Calculated properties

tetragonal Pt5GaP (P4/mmm, No. 123)
functional: DFT-r2SCAN
mean atomic volume: 15.1 Å³/atom

tetragonal Cs2Au2Cl5 (I-42m, No. 121)
functional: rev-vdW-DF2
mean atomic volume: 30.1 Å³/atom

rhombohedral MgNiF6 (R-3, No. 148)
functional: DFT-r2SCAN
crystal density: 3.73 g/cc
ΔE vs. competing phases: -83 meV per atom
cohesive energy per atom: 3.96 eV atom⁻¹

trigonal Ta2NbVSi2 (P3m1, No. 156)
functional: PET-OMat-S (machine-learned potential)
E_f: 0.03 eV atom⁻¹

orthorhombic CsPd5As3 (Cmcm, No. 63)
functional: DFT-r2SCAN
crystal density: 8.26 g/cc
ΔE vs. competing phases: 23 meV per atom
cohesive energy per atom: 3.77 eV atom⁻¹
total density of states (TDOS) at E_F: 0.47 per eV per atom

rhombohedral perovskite cesium trichlorogermanate
functional: DFT-r2SCAN
optical dielectric constant: 3.91

cubic rhenium(VI) oxide
functional: DFT-PBEsol
frequency of the lowest Γ-point optical mode (negative values denote imaginary frequencies): 367.4 cm^-1
electron-phonon coupling constant λ: 0.186
300 K electron mean free path: 28.21 nm

tetragonal DyBi2O4Br (P4/mmm, No. 123)
functional: DFT-PBE
E_f: -1.98 eV atom⁻¹

orthorhombic LiInGa (Pmma, No. 51)
functional: DFT-PBEsol
crystal density: 5.59 g/cc
total density of states (TDOS) at E_F: 0.29 per eV per atom

orthorhombic Hg2AsCl (Pmma, No. 51)
functional: r²SCAN+D4
crystal density: 7.48 g/cc
ΔE vs. competing phases: 20 meV per atom

trigonal Li3Sc(BO3)2 (P-3, No. 147)
functional: DFT-r2SCAN
ΔE vs. competing phases: 23 meV per atom

L12 Pt3Sn
functional: DFT-PBEsol
single-crystal elastic constant C44: 79.46 GPa
Poisson's ratio (Hill): 0.364
longitudinal wave velocity of the polycrystalline aggregate: 4.225 km s⁻¹
aggregate shear-wave velocity V_S: 1.956 km s⁻¹
elastic Debye temperature θ_D: 259.9 K

rutile vanadium(IV) oxide (P4_2/mnm, No. 136), (001) surface, film 7.0 angstroms in thickness
functional: DFT (LDA)
remark: doubtful
electron work function: 4.56 eV
measured: VO2 (P21/c): work function 4.81 eV

hexagonal Zr6Be16Ge7 (P-6, No. 174)
functional: the learned potential PET-MAD, at its own relaxed structure and not DFT's
MLIP-relaxed volume: 12.82 Å³/atom
ML-potential energy of formation for structures optimised with the same potential: -0.373 eV atom⁻¹
ΔE_MLIP vs. competing phases (all phases MLIP-relaxed): 85 meV per atom

(SCl2)(POCl3) (P21/m)
functional: DFT-r2SCAN
crystal density: 1.89 g/cc
ΔE vs. competing phases: 42 meV per atom
cohesive energy per atom: 2.77 eV atom⁻¹

stannite copper iron tin sulphide
functional: DFT-HSE06
theoretical direct band gap: 1.52 eV
measured: band gap 1.39 eV (tetragonal stannite, powder, UV-Vis-NIR absorption)